First-principles data

Task: estimate the HSE06 result for Cu2RhTi [I4/mmm, no. 139].
Answer: average volume per atom 13.1 Å^3/atom

Task: estimate the HSE06 result for PtCu5Al4 [P3m1] (-3.6% biaxial strain in the (0001) plane).
Answer: average volume per atom 13.3 Å^3/atom

Q: What does HSE06+D3(BJ) give for C3H20Cl2N2O5Pt [P-1, no. 2] (under 1 GPa pressure)?
A: The average volume per atom is 8.5 Å^3/atom.
In the lab, C3H20Cl2N2O5Pt (P-1) at ambient pressure shows a volume of 9.32 Å³/atom (150 K, diffraction).

Q: What does r2SCAN give for Cs3Au2Br [P4/mmm]?
A: The average volume per atom is 39.8 Å^3/atom.

Q: What does PBEsol give for CdF6LiRb2 [Fm-3m, no. 225] ((001) plane strained biaxially by -1%)?
A: The average volume per atom is 14.7 Å^3/atom.

Task: estimate the r²SCAN+rVV10 result for Fr2BeSe2 [C2/m].
Answer: average volume per atom 39.3 Å^3/atom

Q: What does r²SCAN+rVV10 give for ClH2HoO2 [P21/m, no. 11]?
A: The average volume per atom is 11.4 Å^3/atom.
As measured, it has a volume of 11.86 Å³/atom (140 K, diffraction).

Task: estimate the SG4 result for Hf2ZrRh6Ga3 [Immm].
Answer: average volume per atom 15.1 Å^3/atom

Q: What does r2SCAN give for ruthenium oxide [C2/m, no. 12]?
A: The average volume per atom is 11.2 Å^3/atom.
Experiment gives RuO2 (P42/mnm) a volume of 10.45 Å³/atom (diffraction).

Task: estimate the PET-OMat-S (machine-learned potential) result for TiRu2IrAl2 [Cmmm].
Answer: average volume per atom 14.0 Å^3/atom

Task: estimate the HISS result for Pb9SiSn2 [P3m1, no. 156].
Answer: average volume per atom 37.7 Å^3/atom

Q: What does vdW-DF-cx give for Mg4S3Se2Zn [R3m, no. 160]?
A: The average volume per atom is 24.1 Å^3/atom.

Q: What does r2SCAN give for Be2Cu2O5 [Pca21, no. 29]?
A: The average volume per atom is 9.1 Å^3/atom.

Task: estimate the HSE06 result for CoMnRhSi [F-43m, no. 216].
Answer: average volume per atom 12.4 Å^3/atom

Q: What does r2SCAN give for Al20Cr2Pr [Fd-3m, no. 227]?
A: The average volume per atom is 16.3 Å^3/atom.
In the lab, it shows a volume of 16.61 Å³/atom (298 K, diffraction).

Task: estimate the MACE-MPA-0 (machine-learned potential) result for Bi3Br2ISr6 [C2/m, no. 12] ((001) plane strained biaxially by +4.5%).
Answer: average volume per atom 42.8 Å^3/atom

Task: estimate the LDA result for CGe3PbSi3 [Pmm2, no. 25].
Answer: average volume per atom 19.8 Å^3/atom

Q: What does HSE06+D3 give for C5H5F3Zr [P21/m, no. 11] (under 1.5 GPa pressure)?
A: The average volume per atom is 10.6 Å^3/atom.

Task: estimate the r2SCAN result for NiPtRu4 [Cmmm, no. 65].
Answer: average volume per atom 13.4 Å^3/atom

Task: estimate the SevenNet-0 (machine-learned potential) result for Hf2CrNi [P4/mmm].
Answer: average volume per atom 16.2 Å^3/atom

Q: What does r2SCAN give for CuF7Rb4 [C2/m, no. 12]?
A: The average volume per atom is 19.5 Å^3/atom.

Task: estimate the r²SCAN+rVV10 result for AgCaSe3Y [P21/m, no. 11].
Answer: average volume per atom 24.5 Å^3/atom

Q: What does r2SCAN give for Ga3PdSr2 [Pmm2, no. 25]?
A: The average volume per atom is 25.2 Å^3/atom.

Task: estimate the r²SCAN+rVV10 result for Rb2S4TiZn [Fddd, no. 70].
Answer: average volume per atom 27.7 Å^3/atom